- YAgTa2Te6 (P3): r2SCAN+rVV10 volume 28.8 Å³ per atom
- monoclinic Ba₂Pt₆AlGe (C2/m): DFT-r2SCAN nearest neighbours (Pt–Ge) 2.50 Å, nearest neighbours (Pt–Al) 2.54 Å, nearest neighbours (Ba–Pt) 3.20 Å
- monoclinic SnSiF₆ (C2/c): r2SCAN + spin-orbit coupling valence spin splitting 0.00 meV, valence spin splitting coefficient α 0.00 eV Å, conduction spin splitting 0.00 meV, conduction spin splitting coefficient α 0.00 eV Å
- tetragonal Ba₂GeO₄ (I4/mmm): r2SCAN0 static permittivity 29.0
- NiSb on an InGaAs₂(001) substrate: DFT-r2SCAN interface energy 0.82 J/m²
- trigonal NaNpVCl₆ (P3̄1c): DFT-HSE06 calculated band gap 3.78 eV
- cubic Ca₃AsBr₃ (Pm3̄m), electrons in the conduction band: r2SCAN + spin-orbit coupling Seebeck coefficient at 600 K (doping 1e+18 per cm³) -613 μV/K, Seebeck coefficient at 600 K (doping 1e+19 per cm³) -415 μV/K, Seebeck coefficient at 600 K (doping 1e+20 per cm³) -224 μV/K, Seebeck coefficient at 600 K (doping 1e+21 per cm³) -79 μV/K
- KRb4CuO2Se (P4/mmm): DFT-PBEsol lowest optical phonon at the zone centre (negative if imaginary) 31.73 cm⁻¹
- C14H11CrNO2 (P-1): r2SCAN+rVV10 quadrupole coupling size (Cr) 20.2 MHz, highest NQR line (Cr) 10.2 MHz
- Sr2BrCl3 (P-4m2): DFT-HSE06 (remark: doubtful: it includes the strain energy of another functional's geometry) energy of mixing from SrCl2 and SrBr2 in the Fm-3m structure 12.10 meV/atom
- monoclinic Na₃Mn₂SbO₆ (C2/m): r2SCAN+U distance to the next valence band of its spin 0.01 eV
- film of RhTa on HfO₂: DFT-r2SCAN (remark: a learned potential made the glass) work function of the parted electrode 4.20 eV, unrelaxed work of separation 2.83 J/m²
- cubic In₈SbAs₇ (F4̄3m), temperature: 300 K: r2SCAN+rVV10 cubic forces at classical thermal displacements percent of harmonic 18, four phonon percent of heat carrying phonons scattering 20
- tetragonal AlGaAs₂(112) [zincblende (110)]/cubic Si(100) heterojunction, fit 4: r2SCAN+rVV10 with HSE06 band edges valence offset (film less substrate) -0.175 eV, conduction offset (film less substrate) 0.459 eV
- monoclinic CdH₂Cl₂ (C2/m): r2SCAN+rVV10 energy above hull 11 meV/atom, cohesive energy 2.57 eV/atom, density 3.00 g/cm³
- D019 WCo3 (P63/mmc), +3% biaxial strain in the (10-10) plane: DFT-PBEsol lowest optical phonon at the zone centre (negative if imaginary) 94.70 cm⁻¹
- tetragonal Ba₂Zn₂GeSi (P4mm): DFT-r2SCAN unscreened plasma energy of free electrons 2.40 eV, least unscreened plasma energy over polarisations 0.62 eV, lowest plasmon 11.31 eV, sunlight absorbed by an opaque piece 53 %, daylight through a 10 nm film 18 %, width of hyperbolic range 0.14 eV
- amorphous 54.3Y₂O₃–18.1Sc₂O₃–15.5ZrO₂–12.1HfO₂ (mol%): r2SCAN+rVV10 (remark: a learned potential made the glass) harmonic heat capacity (100 K) 0.184 J/(g K), harmonic heat capacity (150 K) 0.288 J/(g K), harmonic heat capacity (200 K) 0.365 J/(g K), harmonic heat capacity (250 K) 0.419 J/(g K), harmonic heat capacity (300 K) 0.456 J/(g K), harmonic heat capacity (400 K) 0.502 J/(g K)
- CaMgSi (Pnma): DFT-r2SCAN calculated band gap 0.16 eV [experimental value: band gap = 0.26 eV (photoemission)]
- cubic Ra₂FePuO₆ (Fm3̄m): r2SCAN+U field gradient Vzz (Ra) -0.30 ×10²¹ V/m², field gradient's asymmetry (Ra) 0.00, field gradient Vzz (Fe) -0.022 ×10²¹ V/m², field gradient's asymmetry (Fe) 0.00, field gradient Vzz (O) 5.56 ×10²¹ V/m², field gradient's asymmetry (O) 0.06
- Li7AmO6 (R3): DFT-r2SCAN electron density of states mass 1.6 m_e, effective density of conduction states at 300 K 5e+19 per cm³, distance to the next conduction band of its spin 0.52 eV, distance to the conduction bottom of the other spin 1.89 eV, hole mass 12 m_e, hole density of states mass 15 m_e
- monoclinic Ca₄YbO(BO₃)₃ (Cm): DFT-r2SCAN nearest neighbours (B–O) 1.37 Å, nearest neighbours (Yb–O) 2.19 Å, nearest neighbours (Ca–O) 2.30 Å
- tetragonal Sc₅Ga₂Sn (I4/mcm): DFT-r2SCAN electrons outside the atoms per formula unit 0.20
- tetragonal MgWCo₄Ga₂ (P4/mmm): MACE-MPA-0 (machine-learned potential) volume 12.7 Å³ per atom
- tetragonal Sr₃Al₂O₆ (I4/mmm), +1.2% isotropic strain within the (100) plane: SevenNet-0 (machine-learned potential) energy relative to the unstrained cell 1.964 meV/atom, mean in-plane stress, positive in tension 1.942 GPa
- Zn(0001)/CaZrO₃(001) interface: r2SCAN+rVV10 with HSE06 band edges electron barrier 1.72 eV
- tetragonal Pd₂VAl (P4/mmm): DFT-r2SCAN field gradient Vzz (Pd) 1.52 ×10²¹ V/m², field gradient's asymmetry (Pd) 0.00, quadrupole coupling size (Pd) 24.2 MHz, highest NQR line (Pd) 7.27 MHz, field gradient Vzz (V) -1.99 ×10²¹ V/m², field gradient's asymmetry (V) 0.00
- diamond cubic Si, C-Bi pair (Cᵢ–Bi_Si): DFT-r2SCAN (remark: the host may rearrange around Bi_Si–C_i(0)) binding energy (positive if they attract) (Bi_Si(+1) + C_i(-1) → Bi_Si–C_i(0)) 0.80 eV
- tetragonal HfCo₄Ga₃ (I4/mmm): PET-OMat-S (machine-learned potential) shear modulus (Hill average) 47.14 GPa, Young's modulus (Hill average) 129.1 GPa, elastic constant C11 258.0 GPa, elastic constant C12 72.23 GPa, elastic constant C13 159.6 GPa, elastic constant C33 182.0 GPa
- (0001) trigonal Sc₂Zr₄Pb₂C₅ surface (P3̄m1): DFT-r2SCAN work function 4.83 eV
- monoclinic LuYO₂(O₂) (Cm): DFT-r2SCAN Debye mean of the sound speeds 3.40 km/s, highest sound speed in any direction 6.77 km/s, lowest sound speed in any direction 2.15 km/s, acoustic impedance of a polycrystal 43.2 MRayl, least lattice thermal conductivity at 300 K by Cahill's model 1.07 W/(m K)
- tetragonal BaCoInO₄ (I4/mcm): r2SCAN+U calculated least direct gap 2.50 eV